Computed values

CCSD(T) embedded in RPA+ predicts that In vacancy migration in bixbyite In$_2$O$_3$ (-3 charge state) (remark: not checked against measurements) has a barrier height for a single migration step of 3.36 Å (shortest jump length) of 2.34 eV.

DFT-r2SCAN gives orthorhombic CaIrAl$_2$ (space group Cmcm, No. 63) a reflectivity (450 nm) of 42 %, a reflectivity (550 nm) of 51 %, a reflectivity (633 nm) of 63 % and a reflectivity (650 nm) of 63 %.

DFT-PBEsol gives Al8AsP3Sb4 (space group C2) a mean atomic volume of 25 A^3/atom.

a learned potential gives amorphous Al–Si–O–N (21.8 at.% Al, 16.4 at.% Si, 54.4 at.% O and 7.4 at.% N) a mass density of 2.692 g cm⁻³, a total atom concentration of 80.151 atoms/nm³ and a mean cationic coordination number of 4.187.

DFT-r2SCAN gives Ba2CuIn7 (space group P-4m2) an absorption cross section per unit volume of a small sphere in water from 400 to 700 nm of 14 μm²/μm³ and an absorption cross section per unit volume of a small sphere in water from 700 to 1350 nm of 5.5 μm²/μm³.

r²SCAN+rVV10 predicts that starkeyite (MgSO$_4$·4H$_2$O) has an E(VB) − E(VB−1) of 0.00 eV.

DFT-r2SCAN gives Mg4PdCu (space group I422) (remark: without LO-TO splitting) a highest phonon wavenumber at q = 0 (without LO–TO splitting) of 269 cm^-1.

DFT-r2SCAN gives Ti3Ni5P4 (space group Pm) an average net Bader charge per Ti atom of 1.46 e, an average net Bader charge per Ni atom of -0.03 e and an average net Bader charge per P atom of -1.05 e.

DFT-r2SCAN predicts that monoclinic LiBrF$_4$ (space group C2/c, No. 15) has an enthalpy of formation of -1.7 eV per atom.

r²SCAN+rVV10 gives rhombohedral Ba$_2$PCl (space group R$\bar{3}$m, No. 166) an average frequency weighted by the Ba partial VDOS of 84 cm^-1, an average frequency weighted by the P partial VDOS of 196 cm^-1 and an average frequency weighted by the Cl partial VDOS of 112 cm^-1.

DFT-r2SCAN predicts that hexagonal Zr$_{10}$Ga$_3$Bi$_3$ (space group P$\bar{6}$2m, No. 189) has a Zr 4d partial density of states at the Fermi level per eV per Zr atom of 0.74, a Ga 4s partial density of states at the Fermi level per eV per Ga atom of 0.006, a Ga 4p partial density of states at the Fermi level per eV per Ga atom of 0.10, a Bi 6s partial density of states at the Fermi level per eV per Bi atom of 0.005 and a Bi 6p partial density of states at the Fermi level per eV per Bi atom of 0.074.

DFT-r2SCAN predicts that orthorhombic Li$_4$PdSn (space group Cmcm, No. 63) has an enthalpy of formation of -0.4 eV per atom.

DFT-PBE predicts that B2 CoAl has a net magnetization of 0.0 Bohr magnetons per atom.

PBE0 gives the Sr-Ta pair (Sr$_{Hf}$–Ta$_{Hf}$) in ferroelectric orthorhombic HfO$_2$ an E$_b$ (positive = bound) for Sr$_{Hf}$′′ + Ta$_{Hf}^{•}$ ⇌ (Sr$_{Hf}$–Ta$_{Hf}$)′ of 0.53 eV and an E$_b$ (positive = bound) for Sr$_{Hf}$′′ + Ta$_{Hf}^{×}$ ⇌ (Sr$_{Hf}$–Ta$_{Hf}$)′′ of 0.22 eV.

DFT-PBE predicts that orthorhombic Cs$_2$Sb (space group Pnma, No. 62) (remark: it relaxed far from the starting structure) has a mean atomic volume of 51 A^3/atom. As measured, it has a volume of 46.27 Å³/atom (diffraction).

DFT-r2SCAN predicts that Ba2AlSn2 (space group Ibam) has an absorption cross section per unit volume of a small sphere in water from 400 to 700 nm of 14 μm²/μm³ and an absorption cross section per unit volume of a small sphere in water from 700 to 1350 nm of 7.3 μm²/μm³.

r²SCAN+rVV10 gives K3Ho2TmSe6 (space group C2/m) (remark: 4f levels left out) a formation energy relative to the convex hull of 0.0 meV atom⁻¹ and a ρ of 5.40 g cm⁻³.

r²SCAN with spin–orbit coupling predicts that B2CS (space group I-42d) has an undoped conductivity σ divided by scattering time τ at 900 K of 0.00045 ×10¹⁸ per Ω m s.

r²SCAN+rVV10 with HSE06 band edges gives O at the Cl position (O$_{Cl}$) in orthorhombic RbCdCl$_3$ (space group Pnma, No. 62) (site 4c at 0.47 0.25 0.1, in the growth that favours it most) a formation energy ΔE$_f$ with the Fermi level at the center of the bandgap of 1.32 eV.

r²SCAN+rVV10 with HSE06 band edges gives P-3m1 Ho2O2Se(01-11) on R-3m NaInSe2(10-11) (remark: 4f levels left out) a valence band discontinuity ΔE$_v$ (positive if higher in Ho$_2$O$_2$Se) of 0.48 eV and a conduction band discontinuity ΔE$_c$ (positive if higher in Ho$_2$O$_2$Se) of 1.66 eV.

DFT-r2SCAN gives cubic Y$_4$RuIn (space group F$\bar{4}$3m, No. 216) a L* (CIELAB colour) of 78, a colour parameter a* of -3, a CIE b* of -2 and a metric chroma C*$_{ab}$ of 3.

DFT-r2SCAN predicts that Ti3ZnGa3Ge2 (space group P-62m) has a ρ of 6.685 g cm⁻³, a ⟨d$_{NN}$⟩ of 2.534 Å, a unit-cell edge length a of 6.690 Å, a length of lattice vector c of 3.610 Å and a ⟨d⟩ from the Ti site to its 11 NNs of 2.833 Å.

r²SCAN+rVV10 predicts that rhombohedral Ag$_3$BiSe$_3$ (space group R3c, No. 161) has an effective mass of electrons of 0.40 m₀.

DFT-r2SCAN predicts that trigonal In$_7$Sb$_2$ (space group P$\bar{3}$1m, No. 162) (remark: doubtful) has a density of states within about 0.2 eV of the Fermi energy of 0.446 states/eV per atom.

DFT-HSE06 predicts that trigonal KPbCrCl$_6$ (space group P312, No. 149) has a calculated E$_g$ (direct) of 3.43 eV and a calculated fundamental gap including spin–orbit effects of 3.36 eV.

DFT-r2SCAN predicts that interstitial Mg in amorphous Ga2O3 (mean over sites, Fermi level at the valence band's top, against hcp Mg) (remark: the same calculation in HSE06 failed its lab check; a learned potential made the glass) has a formation energy for q = +2 of -6.42 eV and a formation energy for q = 0 of -0.82 eV.

DFT-r2SCAN predicts that Se at the Cl position (Se$_{Cl}$) in tetragonal Cs$_2$NaFeCl$_6$ (space group I4/mmm, No. 139) (1 in 18) has a unit-cell edge length a of 7.339 Å, a length of lattice vector c of 10.37 Å, an average distance from the dopant atom to the nearest neighboring atom of 2.214 Å and a relative change in volume per atom of 0.368 %.

r²SCAN+U, scaled to measurement gives cubic perovskite KMgF$_3$ a photoluminescence (PL) emission energy of divalent manganese from r2SCAN with a Hubbard U correction of 2.01 eV.

DFT-r2SCAN predicts that orthorhombic Sr$_3$Cu$_4$Sn$_4$ (space group Immm, No. 71) has a mean atomic volume of 25 A^3/atom.

DFT-r2SCAN gives orthorhombic Sr$_3$Au$_4$Ga$_4$ (space group Immm, No. 71) a density of states at the Fermi level of 0.51 per eV per atom.

DFT-r2SCAN predicts that orthorhombic MgInCrS$_4$ (space group Imma, No. 74) has an elastic tensor component C$_{44}$ of 44.2 GPa, an elastic tensor component C$_{55}$ of 43.9 GPa and an elastic tensor component C$_{66}$ of 18.6 GPa.

DFT-r2SCAN predicts that a random alloy of Nb5Se3Sb (space group I4/m) has an E$_{mix}$ of 7.1 meV atom⁻¹, a regular-solution coefficient of the mixing energy of 0.085 eV per shared site, a ρ of 7.73 g cm⁻³ and a relative volume deviation from Vegard's law of 0.4 %.